C4H12I4N2 (P-1, #2) / HSE06 / V/N 16 Å³ per atom [experimental value: volume = 14.74 Å³/atom (295 K, diffraction)]
CaMgAgAlS4 (I-4, #82) / GGA-PBEsol / V/N 23 Å³ per atom
Sc5Fe4Cu (P4/mmm) / PET-OMat-S (machine-learned potential) / V/N 16 Å³ per atom
NbSiP (P4/nmm, #129) / HSE06 / V/N 15 Å³ per atom
ScAl3O6 (P-6m2, #187) / SCAN+rVV10 / V/N 10 Å³ per atom
BeHg3SeTe3 (Amm2), at 1 GPa / r²SCAN / V/N 30 Å³ per atom
Ag7Cu (C2/m, #12) / r²SCAN / V/N 17 Å³ per atom
W2MoReC4 (Amm2, #38) / r²SCAN / V/N 10 Å³ per atom
antiperovskite Ba3SnO (Pm-3m, #221), under uniaxial strain of -1.5% in the [001] direction / r²SCAN / V/N 32 Å³ per atom [experimental value: unstrained Ba3SnO (Pm-3m): volume = 32.34 Å³/atom (diffraction)]
LiPrGe (P-62m) / r²SCAN / V/N 23 Å³ per atom
CaZrGa (P4/nmm, #129) / vdW-DF3-opt2 / V/N 25 Å³ per atom
HfGeSi2O8 (P3), -1.6% biaxial strain in the (0001) plane / PET-OMAD-S (machine-learned potential) / V/N 18 Å³ per atom
V0.25Ta1.75O5 (C2/c, #15), substitutionally disordered alloy / r²SCAN / V/N 12 Å³ per atom
Mg2NF (I41/amd, #141) / SevenNet-l3i5 (machine-learned potential) / V/N 11 Å³ per atom [experimental value: volume = 11.00 Å³/atom (diffraction)]
CuMn2(PO4)3 (P-1, #2) / HSE06 / V/N 12 Å³ per atom
TiTaNiCu2 (P4/nmm, #129), (110) biaxial strain, ε = -1.2% / BLYP / V/N 14 Å³ per atom
ordered Si0.5Sn0.5 (Pmma, #51), (001) biaxial strain, ε = +1.2% / PET-OMAD-S (machine-learned potential) / V/N 27 Å³ per atom
Ta3VW4 (P4/mmm, #123) / HSE06 / V/N 16 Å³ per atom
C2H8ClNOGe (P-1, #2), under an applied pressure of 4.5 GPa / rVV10 / V/N 9 Å³ per atom
gallium orthovanadate (GaVO4) (P212121, #19) / r²SCAN / V/N 17 Å³ per atom
Sm3YO4Br4 (I4mm, #107) / HSE06 (remark: doubtful: it relaxed to a cell whose proportions differ from the given one's by over 8%) / V/N 23 Å³ per atom
Y4SbAs2Te (P2/m) / r2SCAN+rVV10 / V/N 27 Å³ per atom
KBaCrS4 (P21/m) / r2SCAN+rVV10 / V/N 26 Å³ per atom
Ag2Cu5 (I4/mmm, #139) / PET-OMat-S (machine-learned potential) / V/N 14 Å³ per atom